Within LDA, tetragonal TiAlN2 (I-42d) (fixed GaAlN2 cell) is found to have a density of electronic states g(E) within roughly 0.2 eV on either side of the Fermi level of 0.554 states/eV per atom. Within r²SCAN, tetragonal ZrTaC2 (P4/mmm) ((1,1) superlattice) is found to have an electrical resistivity at 300 K of 20 μΩ-cm. Within HSE06, rhombohedral K3Cu3P2 (R-3m) is found to have a theoretical minimum direct energy gap of 2.08 eV. Within r²SCAN, cubic ZrAu2Cd (Fm-3m) is found to have a net spin moment of 0.0 μ_B/atom. Within r2SCAN+U, monoclinic KCr3O8 (C2/m) is found to have a mass density of 3.02 g/cm^3 and an energy above the lowest-energy combination of other phases of -27 meV per atom. tetragonal HgGa2GeP4 (I-42m) was studied in r²SCAN, where its mass density equals 5.24 g/cm^3 and its E_coh equals 3.20 eV/atom. Within PET-OMat-S (machine-learned potential), tetragonal BeZnS2 (P-4m2) is found to have a cell volume per atom of 17 Å3/atom. Within r²SCAN, trigonal VNbCB (P3m1) is found to have a formation energy from the elements of -0.6 eV/atom. monoclinic Y2O2(O2) (C2/m) was studied in HSE06, where its cell volume per atom equals 13 Å3/atom. In the lab, Y2O2(O2) (P21/c) shows a volume of 17.16 Å³/atom (diffraction). NiSi2 (Fm-3m) was studied in r²SCAN, where its electronic density of states at the Fermi level N(EF) equals 0.270 states/eV per atom and its mean Fermi velocity ⟨vF⟩ equals 6.620 10⁵ m/s. Within HSE06@PBE, NaP3 (R-3m) is found to have a theoretical band gap of 1.2 eV. Within PET-OMat-S (machine-learned potential), tetragonal NiCuAl2 (P4/mmm) (fixed PtCuAl2 cell) is found to have a min. optical phonon freq. at Γ (imag. as negative) of 105.8 cm-1.